r2SCAN meta-GGA predicts that Pb2MgF6 [I4/mmm] has a D_calc of 7.59 g/cm3, an E_hull (compound itself excluded from the hull) of 7 meV/atom and a cohesive energy of 4.38 eV/atom.
r2SCAN+rVV10 gives CsMn2NS [I4mm] a maximum on-site magnetic moment of 3.50 μB, a magnetization of 0.00 T and an energy change from FM to the most stable non-FM ordering of -552 meV per magnetic atom.
DFT (PBEsol) predicts that TaWC [P3m1] (on the lattice of TaNbC) has a DOS within ~0.2 eV of E_F of 0.355 states/eV per atom, a Fermi velocity averaged over the Fermi surface of 6.516 10⁵ m/s, a direction-averaged Drude plasma frequency of 5.593 eV, an intraband plasma frequency ω_p (E ∥ ab) of 5.421 eV, a c-axis Drude plasma frequency of 5.921 eV and a ρ × λ (directional average) of 11.15 10⁻¹⁶ Ω m².
r2SCAN meta-GGA predicts that monoclinic magnesium tungsten oxide has a largest eigenvalue of κ_lat (r2SCAN, phonon BTE, T = 300 K) of 10.28 W m⁻¹ K⁻¹, a Λ_50 at 300 K (phonon BTE, r2SCAN) of 30.2 nm, a r2SCAN-BTE orientationally averaged lattice thermal conductivity at 300 K in the isotopically pure limit of 7.55 W m⁻¹ K⁻¹ and a four-phonon contribution to the total scattering rate of heat-carrying phonons at 300 K (BTE, r2SCAN) of 4 %.
GW (G0W0 from PBE) predicts that Sc2GaN3 [P-3m1] has a theoretical electronic band gap of 1.74 eV.
HSE06 hybrid DFT predicts that YCuCl4 [I41/a] has a theoretical direct gap E_g^dir of 3.99 eV.
r2SCAN meta-GGA gives ScPt [P213] a V/N of 18.4 Å³/atom. Experiment gives ScPt (Pm-3m) a volume of 17.48 Å³/atom (diffraction).
r2SCAN meta-GGA gives AlTa2N3 [R3m] a formation energy of -1.20 eV/atom.
r2SCAN meta-GGA gives CaPdF4 [I4/mcm] a D_calc of 4.59 g/cm3, an E_hull (compound itself excluded from the hull) of 7 meV/atom and a cohesive energy of 4.44 eV/atom. Measurements on CaPdF4 (I4/mcm) find a density of 4.58 g/cm³ (KBrF4 type, X-ray).
WC gives Ni3OsAl4 [Im-3m] (remark: doubtful: it includes the strain energy of another functional's geometry) a mixing enthalpy with respect to Pm-3m OsAl and Pm-3m NiAl of -12.51 meV/atom.
r2SCAN meta-GGA predicts that beta-tin germanium has a formation energy of 0.36 eV/atom.
DFT (PBE) gives VMnB8 [P21212] a D_calc of 4.28 g/cm3, an E_hull (compound itself excluded from the hull) of 49 meV/atom, a cohesive energy of 6.25 eV/atom and a total DOS at the Fermi energy of 0.20 per eV per atom.